First-principles data

* Nb-Ru-Ir-Cu compound NbRuIrCu [Pmmm], (001) biaxial strain, ε = -1.2%: PET-OMAD-S (machine-learned potential) volume 13.8 Å³ per atom
* TiTaRh5Pt [Pmm2]: HSE06 hybrid DFT volume 14.2 Å³ per atom
* NiAg6 [I4/mmm]: HSE06 hybrid DFT volume 16.6 Å³ per atom
* Ba2Pt4BiSb3 (barium platinum bismuth antimonide) [P-4m2]: r²SCAN+rVV10 volume 24.4 Å³ per atom
* ScHfN2 (scandium hafnium nitride) [P63/mmc]: MACE-MPA-0 (machine-learned potential) volume 11.7 Å³ per atom
* FrAgPS3 [C2/m]: r²SCAN+rVV10 volume 28.6 Å³ per atom
* Ga7N3As4 [R3m], at 4 gigapascals: r2SCAN meta-GGA volume 16.9 Å³ per atom
* ferroelectric LiTaO3 [R3c]: DFT-LDA volume 10.2 Å³ per atom; vs observed: volume = 10.57 Å³/atom (293 K, diffraction)
* In4PN2Sb [I-4]: DFT (PBEsol) volume 21.4 Å³ per atom
* Sb3As [Pmm2]: r²SCAN+rVV10 volume 28.3 Å³ per atom
* Ta-Mn-Cr compound TaMn4Cr [Amm2]: DFT (PBEsol) volume 11.9 Å³ per atom
* Hf2NiCu3AlGa [P3m1]: vdW-DF3-opt2 volume 14.6 Å³ per atom